First-principles data

Cr2Tl (I4/mmm) by r²SCAN -> bulk modulus 165 GPa
AgBiTe2 (R-3m) by HSE06 -> computed least direct gap 1.38 eV, computed band gap with spin-orbit coupling 0.14 eV, computed least direct gap with spin-orbit coupling 0.51 eV [measured: AgBiTe2 (rocksalt (B1), Fm-3m): band gap 0.3 eV]
Sr2PO3N (Pnma), C on O's site, site 8d at 0.23 0.53 0.33 by r2SCAN with HSE06 band edges -> transition level above valence band (-1/-2) 3.13 eV, transition level below conduction band (-1/-2) 2.12 eV
orthorhombic Hg3S2Te2Zn (#25), +1.2% equibiaxial strain in (001) by Stillinger-Weber (force field) -> lowest optical phonon at the zone centre (negative if imaginary) 41.17 cm⁻¹
tetragonal Ca2Cs2F7Rb (#139) by r²SCAN -> electron density of states mass 0.51 m_e, effective density of conduction states at 300 K 9.1e+18 per cm³, distance to the next conduction band 0.43 eV, hole mass 4.2 m_e, hole density of states mass 11 m_e, effective density of valence states at 300 K 9.1e+20 per cm³
hexagonal Bi3Y5 (#193) by r2SCAN+rVV10 -> mean energy of a set of vacancies 1.03 eV
tetragonal AlGa2Sc3 (#123) by r²SCAN (remark: metallic, and in good metals electrons carry most of the heat) -> bulk over shear modulus 2.16, longitudinal sound speed 5.47 km/s, transverse sound speed 2.93 km/s, mean sound speed 3.27 km/s, Debye temperature 366 K, minimum lattice thermal conductivity 0.89 W/(m K)
BaZnGe (P63/mmc) by r²SCAN -> mean linear thermal expansion at 300 K 15.0 ppm/K, fully quasi harmonic thermal expansion at 300 K 16.1 ppm/K, mean Gruneisen parameter at 300 K 1.37, thermal pressure at 300 K 2.0 MPa/K, zero point swelling 0.39 % of volume, volume at 300 K 28.03 Å³/atom [measured: volume 27.68 Å³/atom (diffraction)]
ZrNbAs (Pmmn) by r²SCAN -> states at the Fermi level 0.52 per eV per atom
tetragonal Be2S4SeZn3 (#119) by r2SCAN+D4 -> hole mass (harmonic mean over directions) 0.445 m_e
monoclinic F2OSn2 (#12), holes in the valence band by HSE06 + spin-orbit coupling -> Seebeck coefficient at 600 K (doping 1e+18 per cm³) 692 μV/K, Seebeck coefficient at 600 K (doping 1e+19 per cm³) 493 μV/K, Seebeck coefficient at 600 K (doping 1e+20 per cm³) 296 μV/K, Seebeck coefficient at 600 K (doping 1e+21 per cm³) 112 μV/K
trigonal Mn2O8Zn (#147) by HSE06 -> computed least direct gap 2.89 eV, computed band gap with spin-orbit coupling 2.80 eV
orthorhombic SeTe2 (#18), temperature: 300, bands: hse06, carriers: holes, doping: 19 by AMSET without the carriers' screening of phonons (r2SCAN's bands fitted to HSE06's, with spin-orbit coupling) -> Seebeck coefficient with 10¹⁹ holes per cm³ at 300 K by AMSET 393 μV/K, peak power factor with holes at 300 K by AMSET 9.5 μW/(cm K²), peak power factor with holes at 300 K by AMSET along the best axis 17.9 μW/(cm K²), ratio of the best axis's peak power factor with holes at 300 K by AMSET to the worst axis's at that doping 4.2, peak figure of merit with holes at 300 K for an assumed lattice 0.22
monoclinic O9P2Sr2Ti (#9), Nb on the Ti site by r2SCAN with HSE06 band edges (remark: further charges may be stable) -> emission width at 300 K (hole capture at charge 0) 0.69 eV
tetragonal Cu2MnRb2S4 (#132) by r2SCAN + spin-orbit coupling -> orbital moments (spins along c, Cu) 0.021 μB, orbital moments (spins along c, S) -0.003 μB, orbital moments (spins along a, Cu) 0.017 μB, orbital moments (spins along a, S) -0.002 μB
orthorhombic Cu2Ga3Mg (#71) by r²SCAN -> permittivity at 633 nm (ε1) -27, permittivity at 633 nm (ε2) 29
monoclinic CN3Ti4 (#10) by PBEsol -> elastic Debye temperature 855.4 K
Pnma Ir2Si(010) on F-43m GaSb(110) by r2SCAN+rVV10 -> shortest distance across 2.44 Å, interface dipole 1.08 eV
tetragonal CaLa2Pd3 (#123) by r²SCAN -> interband ε2 (3 eV) 8.0, interband ε2 (5 eV) 8.5
tetragonal Ag8Ga (#139) by GFN1-xTB (tight binding) -> lowest optical phonon at the zone centre (negative if imaginary) 66.76 cm⁻¹
tetragonal AlNiZn (#131) by PBEsol -> volume 14.6 Å³/atom
monoclinic Au2Ca2In3Mg (#8) by r²SCAN -> electrons per atom (filled shells, Au 5d) 9.7, band centre from the Fermi level (filled shells, Au 5d) -5.11 eV, electrons per atom (filled shells, In 5s) 1.4, band centre from the Fermi level (filled shells, In 5s) -5.62 eV, electrons per atom (filled shells, In 5p) 2.7, band centre from the Fermi level (filled shells, In 5p) -2.61 eV
rhombohedral S8TiZr3 (#166), at p = 8 GPa by PET-OMAD-S+D3(BJ) (machine-learned potential) -> lowest optical phonon at the zone centre (negative if imaginary) 51.49 cm⁻¹
tetragonal Cu2PSe4 (#121) by r²SCAN -> superconducting gap 0.19 meV, gap spread 23 %, London penetration depth 100 nm, coherence length 150 nm, Sommerfeld coefficient with phonon enhancement 28 mJ/(K² mol of formula units), states of both spins at Fermi level 1.12 per eV per atom